Compound & Symmetry & System & experiment & Method & Remark & Result \\
\hline
tetragonal bismuth sulfoiodide & P4/mmm & - & - & r2SCAN+D4 & - & net moment 0.00 μB per atom \\
orthorhombic MnFe$_{2}$O$_{2}$F$_{4}$ & Pnnm & - & - & r2SCAN+U+rVV10 & - & density 4.40 g/cm³; energy above competing phases 17 meV/atom \\
hexagonal indium monosulfide & P6$_{3}$/mmc & nanosheet, 3 ML & - & PBE+D3(BJ) & - & cleavage energy 0.30 J/m² \\
tetragonal YOF & P4/nmm & - & YOF (R-3m): band gap 7.2 eV (powder) & HSE06 & - & computed band gap 6.63 eV \\
half-Heusler lithium zinc antimonide & - & - & LiZnSb (GaGeLi type, P63mc): density 5.222 g/cm³ & r2SCAN & - & density 5.05 g/cm³; energy above competing phases 6 meV/atom; cohesive energy 2.31 eV/atom \\
B2NP & P-4m2 & -1.5% biaxial strain in the (001) plane, other dimensions held & - & GFN1-xTB (tight binding) & - & hole mass (harmonic mean over directions) 0.434 m_e; energy relative to the unstrained cell 7.443 meV/atom; mean in-plane stress, positive in tension -9.374 GPa \\
PdMg & P4/mmm & - & PdMg (Pm-3m): volume 15.78 Å³/atom (diffraction) & SevenNet-0 (machine-learned potential) & doubtful: it relaxed to a cell whose proportions differ from the given one's by over 8% & volume 16.2 Å³ per atom \\
BaP2N4 & Ama2 & - & - & r2SCAN & - & density 4.62 g/cm³; cohesive energy 4.99 eV/atom \\
ZrWAl6 & P4/mmm & - & - & PBEsol & - & volume 15.9 Å³ per atom \\
cubic LuPtAuIn & F$\bar{4}$3m & - & - & PBE & - & density 14.18 g/cm³; energy above competing phases 49 meV/atom; cohesive energy 4.54 eV/atom; states at Fermi level 0.43 per eV per atom \\
BiInSe2I & R3m & - & - & r2SCAN+rVV10 & - & density 6.21 g/cm³; energy above competing phases 14 meV/atom; cohesive energy 2.95 eV/atom \\
full-Heusler ZrNi$_{2}$In & - & - & - & PBEsol & - & elastic constant C44 77.75 GPa; Poisson's ratio (Hill average) 0.329; longitudinal speed of sound in a polycrystal 5.175 km/s; transverse speed of sound in a polycrystal 2.612 km/s; elastic Debye temperature 352.6 K \\
tetragonal Cs$_{3}$Sn$_{2}$Cl$_{7}$ & I4/mmm & - & - & r2SCAN+rVV10 & - & volume 35.5 Å³ per atom \\
orthorhombic CrRuP & Pnma & - & - & LDA & - & density 8.28 g/cm³; states at Fermi level 0.21 per eV per atom \\
tetragonal CuZn$_{2}$AlSe$_{4}$ & I$\bar{4}$2m & - & - & r2SCAN & - & density 5.03 g/cm³; energy above competing phases 0 meV/atom; cohesive energy 3.37 eV/atom \\
orthorhombic MgBeF$_{4}$ & Cmcm & - & - & r2SCAN & - & energy of formation -3.62 eV per atom \\